crystal; space group; functional; remark; volume per atom [Å^3/atom]; measured
Np3Se5; Pnma; r²SCAN; -; 26; volume 24.87 Å³/atom (100 K, diffraction)
C15H11Br2MnN3; C2/c; r2SCAN+rVV10; -; 11; -
Ir4Mn; R-3m; MACE-MPA-0 (machine-learned potential); not the ground state; 14; -
B2CaIr2Rh; Cmmm; r²SCAN; -; 13; -